[r2SCAN meta-GGA] Cs2Sr2TiNb2O10 (space group Fmm2): volume = 15 A^3/atom
[r2SCAN+rVV10] CdIn2Se3S (space group P1): volume = 28 A^3/atom
[r2SCAN meta-GGA] Pd2PtCu2 (space group Cmmm): volume = 14 A^3/atom
[r2SCAN+D3(BJ)] Sc2GeAt2 (space group R-3m), (0001) plane strained biaxially by -1%: volume = 29 A^3/atom
[HSEsol] Ti6W3Ni2Pd (space group Immm): volume = 14 A^3/atom
[HSE06 hybrid DFT] CoAuSn (space group I4/mmm): volume = 17 A^3/atom
[DFT (PBEsol)] Ag2GeSe2Te (space group Cmc2_1): volume = 27 A^3/atom
[r2SCAN+rVV10] Cu2SnTe3 (space group Imm2): volume = 28 A^3/atom
[r2SCAN+rVV10] Rb2PaSnSe4 (space group P2/m): volume = 32 A^3/atom
[r2SCAN meta-GGA] ordered ZnSe0.25S0.75 (space group I-42m): volume = 20 A^3/atom
[rVV10] C6H7NO3 (space group P2_1/m), under an applied pressure of 6 GPa: volume = 7 A^3/atom; vs lab value: C6H7NO3 (P21/m) at ambient pressure: volume = 9.54 Å³/atom (200 K, diffraction)
[r2SCAN meta-GGA] Ga2RuO6 (space group P2_1/c): volume = 11 A^3/atom
[r2SCAN meta-GGA] Ru2WAl (space group Fm-3m): volume = 14 A^3/atom
[r2SCAN+D3(BJ)] C6H3Cl2NO2 (space group P2_1/m), under an applied pressure of 2 GPa: volume = 11 A^3/atom; vs lab value: C6H3Cl2NO2 (P21/m) at ambient pressure: volume = 13.26 Å³/atom (293 K, diffraction)
[r2SCAN+U+rVV10] CsCoBr3 (space group C2/m): volume = 34 A^3/atom
[r2SCAN meta-GGA] CuIn2PS2 (space group I-4m2): volume = 23 A^3/atom
[r2SCAN meta-GGA] zinc-blende FeN (space group F-43m): volume = 9 A^3/atom; vs lab value: volume = 9.99 Å³/atom (diffraction)
[r2SCAN meta-GGA] Na2C2O4N8·3H2O (space group C2): volume = 10 A^3/atom; vs lab value: volume = 10.41 Å³/atom (153 K, diffraction)
[rVV10] C24H15F6O8NS8 (space group P-1): volume = 11 A^3/atom
[r2SCAN+rVV10] Cs3Tl2NpBr9 (space group P-3m1): volume = 43 A^3/atom
[r2SCAN meta-GGA] K3Au3Sb2 (space group R-3m): volume = 31 A^3/atom; vs lab value: volume = 29.83 Å³/atom (diffraction)
[r2SCAN meta-GGA] Mg14MnCu (space group P-6m2): volume = 21 A^3/atom
[DFT (PBEsol)] NiAl3Ge3 (space group P-3m1): volume = 19 A^3/atom
[DFT-LDA] CrIn (space group P4/nmm) (remark: not the ground state; doubtful): volume = 16 A^3/atom